DFT results

r2SCAN predicts that titanite-type CaGe2O5 (space group C2/c) has a dominant Raman mode frequency of 828 1/cm, a percent of the area under the Raman spectrum due to the strongest band of 21, a Raman efficiency of the strongest peak of 67 ×10⁻⁹ per cm per sr, a spectrally integrated Raman efficiency (all bands) of 320 ×10⁻⁹ per cm per sr and an orientationally averaged clamped-ion permittivity of 3.54.
HSE06 + spin-orbit coupling gives p-type carriers in BiIn3S6 (space group P21/m) a thermoelectric power (TEP) at 900 K with doping of 1e+18 per cubic centimetre of 732 μV K⁻¹, a thermoelectric power (TEP) at 900 K with doping of 1e+19 per cubic centimetre of 534 μV K⁻¹, a thermoelectric power (TEP) at 900 K with doping of 1e+20 per cubic centimetre of 338 μV K⁻¹ and a thermoelectric power (TEP) at 900 K with doping of 1e+21 per cubic centimetre of 166 μV K⁻¹.
r²SCAN+rVV10 predicts that SrIn2S4 (strontium indium sulfide) (space group Cccm) (at 600 kelvin) has a cubic-to-harmonic force ratio in percent at classical thermal displacements of 26, a percent 4-phonon contribution to τ⁻¹ of heat-carrying phonons of 14 and a percent of lattice heat conduction due to interband phonon tunneling of 12.
r2SCAN predicts that stannite Cu2HgGeS4 (space group I-42m) has a heat capacity per unit mass at 300 K of 0.350 J g⁻¹ K⁻¹.
r²SCAN+rVV10 with HSE06 band edges predicts that R-3c CaCO3(0001) on P63/mmc WSe2(0001) has a VBO (CaCO3 − WSe2) of -1.93 eV and a CBO (CaCO3 − WSe2) of 3.78 eV.
HSE06 gives Ba3Hf2O7 (space group I4/mmm) ((100) biaxial strain, ε = +1.5%) a calculated Eg^dir of 5.299 eV.
r²SCAN+rVV10 gives I5In4Tl (space group R-3m) a conduction-band effective mass parallel to the ab plane of 0.29 mₑ and an electron effective mass along c of 0.30 mₑ.
HSE06 predicts that the (100) surface of Ba2ZnSbP (space group P21/m) (ending in P over Ba, from the bulk band edges) has a CBM depth below vacuum of 2.25 eV.
r²SCAN and r²SCAN+rVV10 gives Ag2Bi2Al2S3Cl8 (space group P-62c) an ωLO,max of 564 1/cm.
HSEsol gives fluorite calcium fluoride a mean atomic volume of 13.1 Å³/atom. Measurements on it find a volume of 13.59 Å³/atom (298 K, diffraction).
PBEsol gives the CrGa3Ru4(116) surface (space group I4/mmm) a specific surface energy of 2.37 J m⁻².
HSE06 gives the AuCuS3Se(10-1) surface (space group P21/m) (Se termination above 2 S, from the bulk band edges) a surface ionization potential of 6.00 eV.
HSE06 gives a neutral Co-on-Rh antisite (Co_Rh) in Co4NbRh (space group F-43m) (24-atom host supercell) an electronic density of states near the Fermi level (within about 0.4 eV) of 0.472 states/eV per atom, a spin polarization around the Fermi energy of -37.12 %, a net magnetic moment of the simulation cell (spin only) of 30.66 μB and a largest local spin magnetic moment μ_spin of 2.053 μB.
r²SCAN+rVV10 gives ordered TlI0.25Cl0.75 (space group Cmmm) a NN Tl–Cl separation of 3.13 Å and a NN Tl–I separation of 3.39 Å.
r2SCAN gives La12Cu6O25 (space group C2) a bandgap pressure coefficient αP of -21.0 meV/GPa, a calculated band gap volume deformation potential of 3.04 eV, a calculated dE_g^dir/d ln V of 2.73 eV, a normalized volume derivative of the magnetic moment, (V/M)(dM/dV) of 1.69 and a bulk modulus B of 145 GPa.
r2SCAN predicts that AsKO8V2 (space group C2/m) has an energy above the convex hull of 3 meV/atom, a cohesive energy of the solid of 5.14 eV atom⁻¹ and a D_calc of 3.25 g cm⁻³.
PBEsol+DMFT at 600 K with a fixed double counting predicts that Co2Sn2Th (space group P4/nmm) has a percentage of magnetic-ion-derived states at the poorer edge of the DMFT gap Eg, reported as 0 if Eg is zero or set by a wide band of 0.00 %.
r2SCAN predicts that In2LaPdRh (space group P4/nmm) has a σ_abs/V for a small spherical nanoparticle in water at λ = 400–700 nm of 23 μm²/μm³ and a σ_abs/V for a small spherical nanoparticle in water at λ = 700–1350 nm of 6.0 μm²/μm³.
PET-OMat-S (machine-learned potential) gives Au2Cd2ScY (space group P4mm) (2:2 superlattice) a GH of 24.57 GPa, a modulus of elasticity (Hill average) of 66.73 GPa, a ν_VRH of 0.358, a vL (polycrystal) of 3.382 km/s, a polycrystalline shear wave velocity of 1.591 km/s and an elastic Debye temperature θD of 191.8 K.
r2SCAN predicts that HfZr2Au (space group P4mm) has an EFG tensor eigenvalue Vzz for Hf of 7.83 ×10²¹ V/m², an asymmetry parameter of the electric field gradient at Hf of 0.00, a Hf quadrupolar coupling constant CQ (absolute value) of 638 MHz and a position of the highest-frequency peak in the hafnium NQR spectrum of 137 MHz.
r²SCAN+U gives Co3CrLa4O12 (space group P-1) a bandgap pressure coefficient αP of -9.7 meV/GPa, a calculated band gap volume deformation potential of 1.73 eV, a normalized volume derivative of the magnetic moment, (V/M)(dM/dV) of 1.31 and a bulk modulus B of 179 GPa.
r²SCAN+rVV10 predicts that chalcopyrite GaSb0.5As0.5 has an E_f of -0.31 eV atom⁻¹.
r²SCAN+rVV10 gives Ba3OSn (space group Imma) a Ba 5d PDOS at EF (states/eV/Ba atom) of 0.028, a Sn 5s PDOS at EF (states/eV/Sn atom) of 0.00, a Sn 5p PDOS at EF (states/eV/Sn atom) of 0.017 and an O 2p PDOS at EF (states/eV/O atom) of 0.00.
r2SCAN predicts that Co4S5Zn (space group I-4m2) has a rigidity modulus of 36 GPa and an E-modulus of 92 GPa.